Calculated properties

Calculations on Cu2 Ga1 La1 O7 Sr2 in Ima2, #46 (at 600 K) with r2SCAN yield a third- to second-order force ratio F_3/F_2 in percent at classical thermal displacements of 27, a 4ph percentage of the scattering rate of heat-carrying modes of 14 and a Wigner coherence term as a percentage of total κ_L of 36. With r2SCAN, we obtain for N3 P1 V1 in Amm2, #38 a net magnetization of 0.17 T and a spin polarization of the density of states at the Fermi level of 13 %. With r2SCAN, we obtain for BaCuZnSi2 in I-4m2 a computed VBM–CBM gap of 0.00 eV. With r2SCAN+rVV10, we obtain for Ge2 K1 Te4 in Cm, #8 a distance between the nearest germanium and tellurium atoms of 2.54 Å and a distance between the nearest potassium and tellurium atoms of 3.41 Å. Calculations on C13H14N6O6 in P-1, #2 with r2SCAN+rVV10 yield a V/N of 8.9 Å3/atom. Calculations on Cu1 Mn1 O2 in P-1, #2 (+2% uniaxial strain along [100], other dimensions held) with HSE06 yield an average nearest-neighbor distance of 1.869 Å, a shortest Mn–X distance (X in the first shell) of 1.932 Å and a distance from manganese to the furthest atom in its first coordination sphere of 1.942 Å. With r2SCAN, we obtain for Rb2MnBr4 in I4/mmm (remark: not the ground state) an elastic tensor component C44 of 4.93 GPa, a maximum local spin moment of 4.625 μ_B, a Poisson's ratio ν_H in the Hill approximation of 0.313, a longitudinal wave speed c_L in a polycrystal of 2.850 km/s, a polycrystalline transverse sound velocity of 1.487 km/s and a Debye temperature from elastic wave velocities of 151.9 K. Calculations on Pt2 Rh1 W1 in Pmmn, #59 with r2SCAN yield an average Bader volume of W of 12.7 Å³, an average Bader volume of Rh of 14.0 Å³ and an average Bader volume of Pt of 16.3 Å³. With r2SCAN, we obtain for Hf4 In1 Rh1 in P4/mmm, #123 (remark: without LO-TO splitting) a top zone-centre optical mode of 171 cm⁻¹. With HSE06 + spin-orbit coupling, we obtain for the junction between AlSb0.6875As0.3125 and InAs grown on InP(001) a conduction band offset of InAs with respect to AlSb0.6875As0.3125 of -1.070 eV, a valence band offset of AlSb0.6875As0.3125 with respect to InAs of 0.065 eV, a computed bandgap of AlSb0.6875As0.3125 of 1.324 eV and a computed bandgap of InAs of 0.319 eV. With r2SCAN, we obtain for Co2 U1 in Fd-3m, #227 a V/N of 13.6 Å3/atom. In experiments on Co2 U1 (Fd-3m), the volume is 14.16 Å³/atom (diffraction). Calculations on Co1 Cr3 Hf2 in C2/m, #12 with r2SCAN yield a shortest Cr–Cr distance of 2.46 Å, a distance between the nearest chromium and cobalt atoms of 2.52 Å and a distance between the nearest hafnium and cobalt atoms of 2.79 Å. Calculations on an antimony interstitial defect in Be1 C1 N2 in I-4m2, #119 with r2SCAN, against HSE06's band edges yield a donor CTL below the CB minimum of 2.55 eV, an E_A − E_V of 2.78 eV and a deepest defect energy level (above the VBM or below the CBM, whichever is closer) of 2.46 eV. Calculations on Mn3 Ni2 Zn1 in P4/mmm, #123 with r2SCAN yield a bulk modulus B of 128 GPa. With PBEsol, we obtain for the (100) surface of CaRhGa3 in I4mm (6.3 Å film) an electronic DOS in a window of about ±0.2 eV centered on the Fermi energy of 0.638 states/eV per atom. Calculations on Hf3 N2 Sc1 in P-3m1, #164 with r2SCAN yield a plasma frequency ω_p of 3.34 eV, a root mean square (RMS) electron velocity on the Fermi surface of 2.86 ×10⁵ m/s, a figure of merit ρ_0λ of 14.1 ×10⁻¹⁶ Ω m², a minimum plasma frequency of 3.14 eV, a maximum Drude plasma frequency of 3.43 eV and a ρλ along the most favorable axis of 13.2 ×10⁻¹⁶ Ω m². Calculations on copper(II) tetrachloroaluminate (CuAl2Cl8) in P21/c, #14 with r2SCAN+rVV10 yield a √⟨u_a²⟩ of Cl at 298 K of 0.190 Å, a r.m.s. amplitude of vibration of chlorine parallel to the b axis at 298 K of 0.191 Å and an rms displacement of Cl along c at 298 K of 0.177 Å. With r2SCAN, we obtain for B1 Sc2 Sn1 Y1 in P4/mmm, #123 an interband contribution to ε_2 at 3 eV of 20 and an interband contribution to ε_2 at 5 eV of 6.3. Calculations on Cs1 F6 Ti1 V1 in Imma, #74 with r2SCAN+U shifted to the HSE06 gap yield a n_∞ of 1.58, a high-frequency dielectric constant of 2.51, a 589 nm refractive index of 1.80, a zero-frequency electronic birefringence Δn(0) of 0.056, a birefringence at a wavelength of 589 nm of 0.246 and a photon energy at which the direct absorption coefficient reaches 1 μm⁻¹ of 1.97 eV. With r2SCAN + spin-orbit coupling, we obtain for As1 Cu1 Pt1 S2 in Cmc21, #36 (remark: The undoped crystal's own electrons and holes change the coefficient by 10 μV/K or more up to 10²⁰ per cm³ at 300 K, up to 10²⁰ at 600 K and up to 10²¹ at 900 K, and the second set's often at heavier doping and lower temperature too. Those values, of which some even have their sign reversed, hang on the overlap, and on giving electrons and holes the same relaxation time. r2SCAN can close a real gap. HSE06 gives these bands a gap of 0.43 eV) an intrinsic carrier concentration at 300 K of 4.2e+19 cm^-3, an intrinsic carrier concentration at 600 K of 8.1e+19 cm^-3 and an intrinsic carrier concentration at 900 K of 1.7e+20 cm^-3. With r2SCAN+rVV10 with HSE06 band edges, we obtain for a substitutional magnesium impurity at the indium site in Al2 As3 In1 in Cc, #9 (in the growth that favours it most) a formation energy (E_F = E_g/2) of 0.20 eV. With r2SCAN, we obtain for Na2 O11 Ta4(01-12) in R-3c, #167 (0.5 Na (out of NaO) termination above O, 2 O, Ta, O, Ta, O, Ta, 2 O, O, NaO and TaO, from the bulk band edges) a valence band maximum below the vacuum level of 7.72 eV. Calculations on CoNiCuGe in F-43m with r2SCAN yield a formation energy per atom of -0.08 eV/atom. Calculations on In3 Mg1 Ti2 in P4/mmm, #123 with r2SCAN yield an interband contribution to ε_2 at 3 eV of 18 and an interband contribution to ε_2 at 5 eV of 9.2. With r2SCAN+rVV10, we obtain for La2 Se9 U2 in Pmma, #51 an interband contribution to ε_2 at 0.5 eV of 16, an interband contribution to ε_2 at 0.75 eV of 16, an interband contribution to ε_2 at 1 eV of 11, an interband contribution to ε_2 at 1.25 eV of 8.4, an interband contribution to ε_2 at 1.5 eV of 6.4 and an interband contribution to ε_2 at 2 eV of 5.1. With r2SCAN+rVV10, we obtain for C28H28Br2Cd2N4O10 in P-1, #2 an electric field gradient V_zz at Cd of -8.98 ×10²¹ V/m², a (V_xx − V_yy)/V_zz at the Cd site of 0.24, an electric field gradient V_zz at Br of 73.4 ×10²¹ V/m², a (V_xx − V_yy)/V_zz at the Br site of 0.06, an absolute value of eQV_zz/h at the bromine nucleus of 548 MHz and a highest Br NQR frequency of 274 MHz. Calculations on C6 Ca1 in P63/mmc, #194 with r2SCAN yield a plasma frequency ω_p of 5.91 eV, a root mean square (RMS) electron velocity on the Fermi surface of 8.14 ×10⁵ m/s, a figure of merit ρ_0λ of 12.0 ×10⁻¹⁶ Ω m², a minimum plasma frequency of 3.51 eV, a maximum Drude plasma frequency of 6.80 eV and a ρλ along the most favorable axis of 9.24 ×10⁻¹⁶ Ω m². Calculations on As2 Ca2 Zn1 in Ibam, #72 with r2SCAN yield a m_h* (∥ b) of 0.35 m_0, a hole mass parallel to the c-axis of 0.57 m_0 and an effective hole mass parallel to a of 0.81 m_0. With r2SCAN, we obtain for Mg3 N6 Ti1 Zr2 in C2/m, #12 a formation energy per atom of -1.57 eV/atom. Calculations on Cd3 O4 Zn1 in Pmn21, #31 with HSE06 yield a high-frequency dielectric constant of 4.47, a real part of the refractive index of 2.12, a refractive index anisotropy (Δn) of 0.003, a R (below E_g) of 0.128 and an electronic polarizability of 15.4 Å³ per formula unit. Calculations on YCo9Si2 in I41/amd with r2SCAN yield a modulus of rigidity of 60.5 GPa, an E of 162 GPa, a transverse contraction ratio of 0.34, a ρ_calc of 7.65 g/cm³, a bulk modulus −V(∂P/∂V) of 158 GPa and a Ranganathan–Ostoja-Starzewski anisotropy index of 0.40. Calculations on Ba2 Nd1 O6 Sb1 in Fm-3m, #225 with r2SCAN (remark: 4f levels left out) yield a band-gap shift per unit pressure of 81.4 meV/GPa, a computed derivative of the band gap with respect to ln V of -11.2 eV, a computed dE_g^dir/d ln V of -11.2 eV and a bulk modulus −V(∂P/∂V) of 137 GPa.